DFT results

Gd3BiO7 (Cmcm), at T = 300 K
functional: r²SCAN
phonon frequency below which 50% of the heat is carried for a grain size of 100 nm: 61 cm⁻¹
phonon frequency below which 90% of the heat is carried for a grain size of 100 nm: 363 cm⁻¹

Cd2GeO4 (I-42m)
functional: MACE-MPA-0 (machine-learned potential)
mean atomic volume: 17.0 A^3/atom
lab value: Cd2GeO4 (Pnma): volume 13.54 Å³/atom (diffraction)

Tl4CrBr6 (P4/mnc)
functional: r2SCAN+U+rVV10
mean combined spin moment of each Cr atom and the polarization it induces: 4 μ_B

Cs3TlV2Br9 (C2/m)
functional: r2SCAN+U+rVV10
effective mass mn* for electrons 17° away from [101]: 13 m_e

amorphous Hf48Y33Si19 oxide
functional: r2SCAN+rVV10
remark: a learned potential made the glass
mass per unit volume: 6.72 g/cm³

W4Cr9 (R-3m), -0.8% (0001) biaxial strain
functional: GGA-PBEsol
mean atomic volume: 12.6 A^3/atom

amorphous Zr36Ta33Si31 oxide
functional: r²SCAN
remark: a learned potential made the glass
static relative permittivity: 13.192

PdTl2 (I4/mcm)
functional: r²SCAN
(ρλ)_max (worst transport axis): 18.6 ×10⁻¹⁶ Ω m²

P63/mmc RhTe(10-10) on Pbam Pb3O4(100)
functional: r2SCAN+rVV10
d_min (film–substrate): 2.77 Å
dipole-induced potential shift at the interface: -0.07 eV

WFe2B (Cmcm)
functional: r²SCAN
ΔEf: -0.18 eV/atom

CrCo2Rh (I-4m2)
functional: r²SCAN
DOS(EF): 0.72 per eV per atom

LiTa3O8 (C2/c), vacant tantalum site (VTa), site (0.24, 0.09, 0.75), multiplicity 8, Wyckoff letter f
functional: r2SCAN with HSE06 band edges
N_unpaired (q = +3): 2
N_unpaired (q = +2): 1
N_unpaired (q = +1): 0.00
N_unpaired (q = 0): 1
N_unpaired (q = -1): 2
N_unpaired (q = -2): 1